Computed values

cesium uranium iodide (Cs2UI6) (Fm-3m, No. 225) was studied in hybrid DFT (HSE06), where its largest absolute integrated magnetization in any U atomic sphere equals 2.02 Bohr magnetons.
Within r2SCAN+rVV10 shifted to the HSE06 gap, thallium samarium tin bromide (TlSmSnBr6) (P312, No. 149) is found to have an ordinary refractive index at 589 nm of 2.17 and a refractive index for 589 nm light polarised parallel to the c-axis of 2.10.
Within DFT (r2SCAN), Mg3ZnSi2O8 (Cm) (+1% uniaxial strain along [001]) is found to have a lowest Γ-point phonon frequency excluding acoustic modes (imaginary reported as negative) of 80.51 cm-1.
aluminum tin telluride (Al2SnTe) (I-42d, No. 122) was studied in HSEsol, where its high-frequency dielectric constant equals 10.98, its min ω_opt(Γ) equals 61 cm-1 and its highest Γ-point phonon frequency including LO–TO splitting equals 357 cm-1.
A slab cut parallel to the (001) plane of scandium vanadium antimonide (ScVSb) (about 13 Å thick (on the ordered crystal's own axes)) was studied in PBEsol+DMFT, where its largest local d moment surviving at long times in the paramagnet equals 1.147 Bohr magnetons, its largest unscreened (instantaneous) d-shell local moment equals 2.301 Bohr magnetons and its effective mass enhancement equals 1.573.
Within hybrid DFT (HSE06), interstitial Se in ordered Cd0.5Zn0.5Se (P-4m2, No. 115) is found to have an E(+/0) - E_VBM of 0.31 eV and an E_CBM - E(+/0) of 1.53 eV.
molybdenum phosphide (Mo2P3) (P-6m2, No. 187) was studied in HISS+SOC, where its calculated energy band gap equals 0.00 eV.
lithium lutetium fluoride (LiLuF4) (P-42c, No. 112) was studied in r2SCAN, of the electrons alone, at long wavelengths, where its birefringence δ equals 0.031 and its real part of the refractive index equals 1.511. In experiments on LiLuF4 (scheelite, I41/a), the refractive index is 1.494 (at 632.8 nm, along c, 300 K).
Within r2SCAN with HSE06 band edges, Au replacing Zr in ferroelectric orthorhombic O2Zr (in the growth that favours it most) is found to have an energy of formation for net charge +1 with the electron chemical potential at the VBM of 2.24 eV, an energy of formation for net charge 0 with the electron chemical potential at the VBM of 3.65 eV, an energy of formation for net charge -1 with the electron chemical potential at the VBM of 5.23 eV, an energy of formation for net charge -2 with the electron chemical potential at the VBM of 8.22 eV and an energy of formation for net charge -3 with the electron chemical potential at the VBM of 11.57 eV.
Within DFT (LDA), Re2CoSn3 intermetallic (Cmmm, No. 65) is found to have an E_form of 0.20 eV per atom.
ordered MgSe0.5S0.5 (R-3m, No. 166) was studied in GW (G₀W₀@r2SCAN), where its calculated energy band gap equals 3.87 eV.
NbSSe2 (P21/m, No. 11) was studied in r2SCAN+rVV10, where its D(E_F) equals 0.29 per eV per atom.
rhombohedral BaTiO3(11-20)/CaCrO4(101), fit 2 was studied in r2SCAN+rVV10 with HSE06 band edges, where its valence band discontinuity ΔE_v (positive if higher in BaTiO3) equals 1.86 eV and its conduction band discontinuity ΔE_c (positive if higher in BaTiO3) equals 1.97 eV.
Within r2SCAN shifted to the HSE06 gap, Zn2GaSbO6 (R3) is found to have a long-wavelength refractive index of 1.97, a high-frequency dielectric constant of 3.87, a refractive index at 589 nm of 2.00, a birefringence Δn at long wavelengths of 0.029, a birefringence value (Δn) at λ = 589 nm of 0.029 and a V_d of 35.
Within hybrid DFT (HSE06), the (010) surface plane of ordered CdSe0.5Te0.5 (Pmc21, No. 26) (7.7 Å film) is found to have a surface electron affinity (EA) of 3.98 eV.
Within r2SCAN+U, Li4CoTiO6 (C2) is found to have a m_h* at 14° from [101] of 1.9 m₀, a m_h* at 15° from [10−1] of 5.4 m₀ and a hole effective mass along [010] of 5.5 m₀.
calcium magnesium nickel boride (CaMgNi3B) (P6/mmm, No. 191) was studied in DFT (r2SCAN), where its interband contribution to ε_2 at 3 eV equals 8.0 and its interband contribution to ε_2 at 5 eV equals 5.2.
MnV5O12 (C2) was studied in DFT (r2SCAN), where its total magnetic moment per atom equals 0.44 μ_B/atom.
Within r2SCANh, Ca7Ga16PtS16Se16 (P2, No. 3) is found to have a calculated energy band gap of 2.70 eV.
lanthanum molybdenum oxide (La5Mo2O12) (P1, No. 1) (at 600 K) was studied in r2SCAN+U, where its frequency ω at which the normalized cumulative κ_L of 100 nm grains reaches 50% equals 58 cm-1 and its frequency ω at which the normalized cumulative κ_L of 100 nm grains reaches 90% equals 172 cm-1.
Within r2SCAN+rVV10, Pnma SrSnO3(010) on P4mm BaTiO3(100) is found to have a W_sep of 3.00 J/m², a shortest nearest-neighbor distance across the interface of 1.93 Å and a dipole potential step across the interface of -2.69 eV.
Cu2O5S2Sc2Sr3 (I4/mmm, No. 139) was studied in DFT (r2SCAN), where its G-modulus equals 49.7 GPa, its E-modulus equals 128 GPa, its Poisson's ratio (μ) equals 0.29, its calculated density equals 4.83 g/cc, its bulk modulus under hydrostatic loading equals 95.6 GPa and its universal anisotropic index equals 0.41.
vanadium palladium germanide (VPdGe) (Pnma, No. 62) (double counting: fixed, bands: pbesol, kelvin: 600) was studied in PBEsol+DMFT at 600 K with a fixed double counting, where its minimum of the magnetic-ion character at the VBM and at the CBM (DMFT, 0 if gapless or if the gap is set by a wide band) equals 0.00 %.
YNi2B2C (I4/mmm) was studied in hybrid DFT (HSE06), where its Debye temperature equals 528 K. Experimentally, it has a Debye temperature of 537 K (calorimetric, specific heat).